DFT results

TaW2Mo3 [Pm], -1.5% uniaxial strain along [100]
functional: DFT-PBE
average DOS within approximately ±0.2 eV of the Fermi level: 0.449 states/eV per atom

yttrium nickel borocarbide (YNi2B2C) [I4/mmm]
functional: WC
average DOS within approximately ±0.2 eV of the Fermi level: 0.464 states/eV per atom

LiAuGe [P63/mmc]
functional: DFT (LDA)
average DOS within approximately ±0.2 eV of the Fermi level: 0.279 states/eV per atom

alpha-Ti [P63/mmc]
functional: WC
average DOS within approximately ±0.2 eV of the Fermi level: 1.058 states/eV per atom
mean Fermi velocity ⟨v_F⟩: 2.781 10⁵ m/s

fcc gold
functional: DFT-r2SCAN
average DOS within approximately ±0.2 eV of the Fermi level: 0.271 states/eV per atom
mean Fermi velocity ⟨v_F⟩: 14.23 10⁵ m/s

cubic zirconium nitride, -0.75% biaxial strain in the (001) plane
functional: DFT-PBE
average DOS within approximately ±0.2 eV of the Fermi level: 0.333 states/eV per atom
mean Fermi velocity ⟨v_F⟩: 10.14 10⁵ m/s
free-carrier plasma energy averaged over all directions: 8.771 eV
basal-plane Drude plasma energy ħω_p: 8.800 eV
unscreened plasma frequency along c: 8.712 eV
mean ρ_0 × λ over crystal directions: 6.671 10⁻¹⁶ Ω m²
measured: ZrN (Fm-3m): plasma energy = 7.66 eV (film, 295 K, Drude-Lorentz fit to published optical spectra), plasma energy = 8.08 eV (film, Drude-Lorentz fit to a published dielectric function), plasma energy = 8.07 eV (at room temperature, by spectroscopic ellipsometry, on an epitaxial film)

face-centered cubic lead, at 4 GPa
functional: DFT (LDA)
average DOS within approximately ±0.2 eV of the Fermi level: 0.466 states/eV per atom
mean Fermi velocity ⟨v_F⟩: 14.95 10⁵ m/s

Heusler ZrAu2In
functional: DFT (LDA)
average DOS within approximately ±0.2 eV of the Fermi level: 0.337 states/eV per atom

HfZr2CN2 [P-3m1]
functional: DFT-PBEsol
average DOS within approximately ±0.2 eV of the Fermi level: 0.284 states/eV per atom
shear modulus (VRH average): 174.8 GPa
polycrystalline Young's modulus (Hill): 427.5 GPa
C11: 483.6 GPa
C12: 133.1 GPa
C13: 157.8 GPa

RuIrGeTi [P4mm]
functional: DFT-r2SCAN
average DOS within approximately ±0.2 eV of the Fermi level: 0.659 states/eV per atom
mean Fermi velocity ⟨v_F⟩: 2.938 10⁵ m/s
free-carrier plasma energy averaged over all directions: 3.681 eV
basal-plane Drude plasma energy ħω_p: 4.213 eV
unscreened plasma frequency along c: 2.266 eV
mean ρ_0 × λ over crystal directions: 12.71 10⁻¹⁶ Ω m²

A15 V3Ir [Pm-3n]
functional: DFT-PBEsol
remark: doubtful
average DOS within approximately ±0.2 eV of the Fermi level: 0.718 states/eV per atom

GeBiSbSe4, two-dimensional (2D) nanosheet, two layers, turned 180°, Se over Bi
functional: rev-vdW-DF2
average DOS within approximately ±0.2 eV of the Fermi level: 0.117 states/eV per atom

hcp ruthenium [P63/mmc]
functional: DFT-PBE
average DOS within approximately ±0.2 eV of the Fermi level: 0.806 states/eV per atom
mean Fermi velocity ⟨v_F⟩: 6.791 10⁵ m/s

Ir3Ag [P4/mmm]
functional: DFT-PBEsol
average DOS within approximately ±0.2 eV of the Fermi level: 0.750 states/eV per atom
mean Fermi velocity ⟨v_F⟩: 5.143 10⁵ m/s
shear modulus (VRH average): 137.5 GPa
polycrystalline Young's modulus (Hill): 353.9 GPa
C11: 556.6 GPa
C12: 133.7 GPa

diamond-cubic germanium
functional: DFT-PBEsol
remark: doubtful
average DOS within approximately ±0.2 eV of the Fermi level: 0.018 states/eV per atom

WGeC2 [R3m], on the lattice of WSiC2
functional: PBEsol+SOC
average DOS within approximately ±0.2 eV of the Fermi level: 0.311 states/eV per atom
mean Fermi velocity ⟨v_F⟩: 4.066 10⁵ m/s